Computed values

When WGe2 in I4/mmm is calculated with PET-OMAD-S (machine-learned potential), the V/N is 14.9 Å^3/atom.
We ran r2SCAN meta-GGA on KHf₂N₃ (potassium hafnium nitride) in Cmcm and found that its V/N is 15.6 Å^3/atom.
When Na₂LiFe₃O₆ (sodium lithium iron oxide) in C2/m is calculated with MACE-MPA-0 (machine-learned potential), the V/N is 10.8 Å^3/atom.
When TlAuCl₃ (thallium gold chloride) in C2/m is calculated with r²SCAN+rVV10, the V/N is 27.2 Å^3/atom.
When Ni(IO3)2·4H2O (P21/c) is measured, the volume is 10.75 Å³/atom (diffraction). We ran r²SCAN+rVV10 on Ni(IO₃)₂·4H₂O in P2₁/c and found that its V/N is 10.2 Å^3/atom.
As measured, LiAlPO5H (P-1) has a volume of 8.90 Å³/atom (diffraction). We ran HSE06 hybrid DFT on montebrasite (LiAlPO₅H) and found that its V/N is 9.0 Å^3/atom.
We ran HSE06 hybrid DFT on InAt in Fm-3m and found that its V/N is 45.1 Å^3/atom.
When TcCuF₆ (technetium copper fluoride) in R3̄ (biaxially strained by -0.75% in the (0001) plane) is calculated with SevenNet-0 (machine-learned potential), the V/N is 14.1 Å^3/atom.
When Sn₂ZrSSe₅ in P3m1 is calculated with r²SCAN+rVV10, the V/N is 25.5 Å^3/atom.
In the lab, unstrained P (Cmce) shows a volume of 19.03 Å³/atom (293 K, diffraction). We ran PBEsol+D3(BJ) on A7 P in R-3m (-3% biaxial strain in the (0001) plane) (remark: doubtful: it relaxed to a cell whose proportions differ from the given one's by over 8%) and found that its V/N is 13.3 Å^3/atom.
We ran DFT (PBEsol) on FeInO4 in P21/c and found that its V/N is 10.7 Å^3/atom.
When Pd₈Cu₂S (palladium copper sulfide) in Immm is calculated with r2SCAN meta-GGA, the V/N is 14.6 Å^3/atom.
Experimentally, Mo3S3Br (R-3) has a volume of 19.46 Å³/atom (diffraction). We ran r2SCAN meta-GGA on Mo₃S₃Br in R3̄ and found that its V/N is 19.9 Å^3/atom.
When VTlH (vanadium thallium hydride) in Pmm2 is calculated with r2SCAN meta-GGA, the V/N is 15.3 Å^3/atom.
We ran r2SCAN meta-GGA on intermetallic SrAg₃Au in I4mm and found that its V/N is 22.9 Å^3/atom.
When Ba₃Ti₂S₇ (barium titanium sulfide) in I4/mmm (pressure: 2 GPa) is calculated with HSE06 hybrid DFT, the V/N is 23.3 Å^3/atom.
We ran r2SCAN meta-GGA on intermetallic Sc₄IrGa₃ in P4/mmm and found that its V/N is 18.1 Å^3/atom.
We ran SevenNet-l3i5 (machine-learned potential) on MoP2 in Cmc21 and found that its V/N is 14.9 Å^3/atom.
When Hf₂Mg₂SbAs in Cmcm (biaxially strained by +1% in the (001) plane) is calculated with PET-OMat-S (machine-learned potential), the V/N is 22.2 Å^3/atom.
When ZrTl3Cd3 in R3m (2 + 2 superlattice) is calculated with PET-MAD-S 1.6 (machine-learned potential), the V/N is 25.4 Å^3/atom.
We ran HSE12s on intermetallic ZrAuIn in P6₃mc and found that its V/N is 20.9 Å^3/atom.
Measurements on Rb2Se (Fm-3m) find a volume of 42.97 Å³/atom (diffraction). When dirubidium selenide in Fdd2 is calculated with PET-OMat-S (machine-learned potential), the V/N is 43.1 Å^3/atom.
When Au₂HfS₃ (gold hafnium sulfide) in P1 is calculated with r²SCAN+rVV10, the V/N is 21.3 Å^3/atom.
We ran DFT (PBEsol) on intermetallic ScPtIn₂ in I4/mmm and found that its V/N is 19.9 Å^3/atom.
When C4H6N6S3 in C2/c is calculated with r²SCAN+D3(BJ), the V/N is 11.7 Å^3/atom.
When Li₂CuPuCl₈ (lithium copper plutonium chloride) in P1̄ is calculated with r²SCAN+U+rVV10, the V/N is 22.9 Å^3/atom.
We ran r²SCAN+U on a random substitutional alloy of GdTiₓSc₁₋ₓO₃ (x = 0.375) in Pnma and found that its V/N is 12.3 Å^3/atom.
We ran DFT (PBEsol) on Gd2MoO6 in I-42m and found that its V/N is 14.5 Å^3/atom.
We ran r2SCAN meta-GGA on intermetallic Nb₈Al in Fmmm and found that its V/N is 17.8 Å^3/atom.
When RhPt₁₂Sb₃ (rhodium platinum antimonide) in P4/mmm is calculated with r2SCAN meta-GGA, the V/N is 16.3 Å^3/atom.
We ran r2SCAN meta-GGA on intermetallic CrNi₆Pd in P4/mmm and found that its V/N is 11.4 Å^3/atom.
We ran r2SCAN meta-GGA on TiCoSi in Pnma and found that its V/N is 12.9 Å^3/atom.